Calculated properties

Within DFT (r2SCAN), the yttrium iron boride YFeB4 in Pbam, No. 55 is found to have a mass density of 5.43 g/cm3, a signed distance to the hull of all other phases (positive above) of -21 meV/atom, a cohesive energy (E_coh) of 6.18 eV/atom and an electronic DOS g(E_F) of 0.20 per eV per atom.
Within DFT (r2SCAN), HfWO4 in P21/c is found to have a mass density of 9.97 g/cm3, a signed distance to the hull of all other phases (positive above) of 37 meV/atom and a cohesive energy (E_coh) of 7.20 eV/atom.
Sn2Cd2As3P in C2, No. 5 was studied in r2SCAN+rVV10, where its mass density equals 5.47 g/cm3, its signed distance to the hull of all other phases (positive above) equals 2 meV/atom and its cohesive energy (E_coh) equals 2.96 eV/atom.
Within DFT (r2SCAN), InGa2 intermetallic in Imma, No. 74 (remark: elastically unstable) is found to have a mass density of 6.66 g/cm3.
NH4In4I5 in P-4 was studied in DFT (r2SCAN), where its mass density equals 4.71 g/cm3, its signed distance to the hull of all other phases (positive above) equals 35 meV/atom and its cohesive energy (E_coh) equals 2.63 eV/atom.
Within DFT (r2SCAN), Zr8Hf4Mg4N16H in I4mm, No. 107 is found to have a mass density of 7.84 g/cm3, a cohesive energy (E_coh) of 6.44 eV/atom and an electronic DOS g(E_F) of 0.174 per eV per atom.
amorphous 37Al2O3–50.7MgO–12.3SiO2 (mol%) was studied in r2SCAN+rVV10 (remark: a learned potential made the glass), where its ρ equals 2.978 g/cm3, its elastic modulus equals 127.522 GPa, its average number of nearest neighbors per cation equals 4.492, its mean bond distance equals 1.875 Å and its formation energy per atom (E_form) equals -3.113 eV/atom.
Within r2SCAN+rVV10, SrIn2Bi2 intermetallic in P6_3/mmc, No. 194 is found to have a mass density of 6.87 g/cm3, a signed distance to the hull of all other phases (positive above) of -15 meV/atom, a cohesive energy (E_coh) of 2.94 eV/atom and an electronic DOS g(E_F) of 0.03 per eV per atom.
the barium copper oxide BaCu2O2 in I4_1/amd, No. 141 was studied in hybrid DFT (HSE06), where its mass density equals 5.910 g/cm3, its ⟨d_NN⟩ equals 1.997 Å, its unit-cell edge length a equals 5.754 Å and its average nearest-neighbor distance at the 6-coordinate Ba site equals 2.794 Å. Experiment gives it a = 5.722, c = 10.064 Å (diffraction).
Within DFT (r2SCAN), the dysprosium manganese silicide Dy2Mn3Si in R-3m, No. 166 is found to have a mass density of 7.64 g/cm3 and an electronic DOS g(E_F) of 0.69 per eV per atom.
ZrAuAgLi2S4 in I222, No. 23 was studied in DFT (r2SCAN), where its mass density equals 4.484 g/cm3, its ⟨d_NN⟩ equals 2.469 Å, its unit-cell edge length a equals 5.934 Å, its cell length b equals 6.067 Å, its lattice constant c equals 11.07 Å and its average nearest-neighbor distance at the 4-coordinate Zr site equals 2.421 Å.
Within DFT (r2SCAN), Y4CuGa12 intermetallic in Im-3m, No. 229 is found to have a mass density of 6.62 g/cm3, a signed distance to the hull of all other phases (positive above) of 35 meV/atom, a cohesive energy (E_coh) of 3.74 eV/atom and an electronic DOS g(E_F) of 0.43 per eV per atom.
Within r2SCAN+rVV10, NH4Be2BO3F2 in R3, No. 146 is found to have a mass density of 2.06 g/cm3, a signed distance to the hull of all other phases (positive above) of -14 meV/atom and a cohesive energy (E_coh) of 5.03 eV/atom.
Within DFT (r2SCAN), Ta2Mo5 intermetallic in R-3m, No. 166 is found to have a mass density of 12.32 g/cm3, a signed distance to the hull of all other phases (positive above) of 6 meV/atom, a cohesive energy (E_coh) of 6.45 eV/atom and an electronic DOS g(E_F) of 0.44 per eV per atom.
Ge3O5 in P2_1/c, No. 14 was studied in DFT (r2SCAN), where its mass density equals 5.32 g/cm3, its signed distance to the hull of all other phases (positive above) equals 162 meV/atom and its cohesive energy (E_coh) equals 4.77 eV/atom.
the scandium aluminum oxide ScAlO3 in P6_3/mmc, No. 194 was studied in DFT (r2SCAN), where its mass density equals 3.85 g/cm3, its signed distance to the hull of all other phases (positive above) equals 24 meV/atom and its cohesive energy (E_coh) equals 6.79 eV/atom. In experiments on ScAlO3 (perovskite, Pnma), the density is 4.28 g/cm³.